Computed values

| Compound | Symmetry | Case | Functional | Volume per atom [Å^3/atom] | experimental value |
|---|---|---|---|---|---|
| CaLa3Pd2Si2 | P1 | - | SevenNet-l3i5 (machine-learned potential) | 26 | - |
| MnCrS4 | P-6m2 | (1,1) superlattice | rev-vdW-DF2 | 16 | - |
| Mn5Ru3 | Cmmm | - | r2SCAN | 14 | - |
| 1T-hafnium(IV) selenide | - | under an applied pressure of 1 GPa | HSE06+D3(BJ) | 23 | - |
| Fe3Sb4O6F6 | R3m | - | r2SCAN+U | 15 | - |
| β-W-type Nb3In | - | (110) in-plane biaxial strain of +1% | PET-OMAD-S (machine-learned potential) | 18 | unstrained Nb3In (Pm-3n): volume 18.64 Å³/atom (diffraction) |
| V4AlB5 | Amm2 | - | r2SCAN | 9 | - |
| HfRu2B2 | I4/mmm | under an applied pressure of 12 GPa | r2SCAN-L | 12 | - |
| Rb2PdF3Br | Amm2 | - | LDA | 20 | - |
| Ni2In-type strontium difluoride | P63/mmc | - | r2SCAN | 14 | SrF2 (Fm-3m): volume 16.26 Å³/atom (diffraction) |
| RuAu2Al2 | I4/mmm | - | r2SCAN | 15 | - |
| Cr3Si-type triniobium aluminide | - | - | r2SCAN | 17 | - |
| C12H17AlK4O18 | P-1 | - | r2SCAN+rVV10 | 10 | - |
| Co2GeS4 | I-42m | - | r2SCAN | 20 | - |
| Cs2PtSe12 | P213 | - | r2SCAN+rVV10 | 33 | - |
| LaTiAsO | P4/nmm | - | r2SCAN | 20 | - |
| ScHf3C2Te2 | P-3m1 | P-3m1 order with 0% unlike pairs | PBEsol | 17 | - |
| ZnCd3STe3 | R3m | - | HSE06 | 31 | - |
| In5As3Sb2 | R3m | - | PBEsol | 31 | - |
| Zr5NbN6 | C2/m | - | r2SCAN | 12 | - |
| chalcopyrite zinc tin diarsenide | I-42d | - | PBE | 26 | volume 25.04 Å³/atom (diffraction) |
| Pb31TeSe32 | C2/m | - | HSEsol | 28 | - |
| AgBC4PN3 | R3m | -2.4% uniaxial strain parallel to [11-20] | PET-OMat-S (machine-learned potential) | 21 | - |
| Sc2MgIr2 | Immm | - | r2SCAN | 18 | - |